First-principles data

Rb$_2$PO$_3$ in C2/m / HSE06 / calculated lowest direct bandgap 5.70 eV / calculated E$_g$ (with SOC) 5.40 eV
IrMnPbO$_6$ in P-31c / HSE06 / calculated lowest direct bandgap 0.73 eV
YPS$_4$ (yttrium thiophosphate) in P-1 / HSE06 / calculated lowest direct bandgap 3.15 eV / calculated E$_g$ (with SOC) 3.05 eV
Cd$_3$BiBr$_3$ in Pm / HSE06 / calculated lowest direct bandgap 1.24 eV
weberite-type TaLa$_3$O$_7$ / HSE06 / calculated lowest direct bandgap 5.40 eV / calculated E$_g$ (with SOC) 5.13 eV / calculated direct band gap with SOC 5.31 eV [experiment: band gap = 4.6 eV (orthorhombic weberite)]
CsKMoF6 in P-31c / HSE06 / calculated lowest direct bandgap 2.30 eV
PdHgKCl$_6$ in C2 / HSE06 / calculated lowest direct bandgap 2.12 eV
ordered In$_{0.75}$Al$_{0.25}$P in P-43m / HSE06 / calculated lowest direct bandgap 2.01 eV / calculated E$_g$ (with SOC) 1.98 eV [experiment: In0.75Al0.25P (alloy, P63mc): band gap = 2.05 eV (nanostructure, 300 K, cathodoluminescence)]
PuK$_2$F$_6$ in Immm / HSE06 / calculated lowest direct bandgap 3.71 eV
C$_{11}$H$_{17}$ClO$_2$ in P-1 / HSE06 / calculated lowest direct bandgap 5.64 eV / calculated E$_g$ (with SOC) 5.59 eV
Mg(OH)F (magnesium hydroxyfluoride) in Pnma / r2SCAN / calculated lowest direct bandgap 5.73 eV
BeCu$_2$GeTe$_4$ in I-4 / HSE06 / calculated lowest direct bandgap 1.00 eV / calculated E$_g$ (with SOC) 0.46 eV
grossite (calcium dialuminate) / HSE06 / calculated lowest direct bandgap 5.83 eV / calculated E$_g$ (with SOC) 5.83 eV
AgH$_3$F$_6$ in P-1 / HSE06 / calculated lowest direct bandgap 2.30 eV / calculated E$_g$ (with SOC) 2.27 eV
Mo$_3$Ac$_2$O$_{12}$ in C2/c / HSE06 / calculated lowest direct bandgap 5.23 eV
Fe$_5$Li$_6$O$_{12}$ in C2 / HSE06 / calculated lowest direct bandgap 1.54 eV
SnMg$_2$Li$_6$S$_6$ in R-3 / r2SCAN / calculated lowest direct bandgap 2.95 eV
chalcopyrite zinc germanium nitride / HSE06 / calculated lowest direct bandgap 2.96 eV [experiment: ZnGeN2 (Pna21): band gap = 3.4 eV (direct)]
ordered Sc$_{0.25}$Ga$_{0.75}$N in Cm / HSE06 / calculated lowest direct bandgap 3.44 eV / calculated E$_g$ (with SOC) 3.39 eV
C$_{24}$H$_{24}$N$_2$O$_{12}$ in P-1 / HSE06 / calculated lowest direct bandgap 2.15 eV / calculated E$_g$ (with SOC) 2.16 eV
Sr3Ce3NpN8 in R-3m / HSE06 / calculated lowest direct bandgap 2.42 eV
ordered GaSb$_{0.5}$P$_{0.5}$ in I-42d / HSE06 / calculated lowest direct bandgap 1.60 eV
BeCN$_2$ in I-42d / HSE06 / calculated lowest direct bandgap 5.85 eV / calculated E$_g$ (with SOC) 5.80 eV
MgSb$_2$O$_5$ in P-1 / r2SCAN / calculated lowest direct bandgap 3.05 eV
YS$_2$H in P2$_1$/m / HSE06 / calculated lowest direct bandgap 3.12 eV / calculated E$_g$ (with SOC) 3.05 eV
VAlCa$_2$O$_5$ in Ima2 / HSE06 / calculated lowest direct bandgap 2.82 eV
Np$_2$AgTl$_3$S$_6$ in C2/m / HSE06 / calculated lowest direct bandgap 1.82 eV
InAgBa$_2$Te$_3$ in Cmce / HSE06 / calculated lowest direct bandgap 0.94 eV / calculated E$_g$ (with SOC) 0.67 eV
ordered HgGeAs0.5P1.5 in C2, no. 5 / HSE06 / calculated lowest direct bandgap 0.49 eV
Zr$_4$MgN$_6$ in P-1 / r2SCAN / calculated lowest direct bandgap 1.10 eV
AlSHSe in Cm / HSE06 / calculated lowest direct bandgap 3.11 eV / calculated E$_g$ (with SOC) 3.10 eV
InZnNaF$_4$ in P2$_1$/m / HSE06 / calculated lowest direct bandgap 4.49 eV / calculated E$_g$ (with SOC) 4.38 eV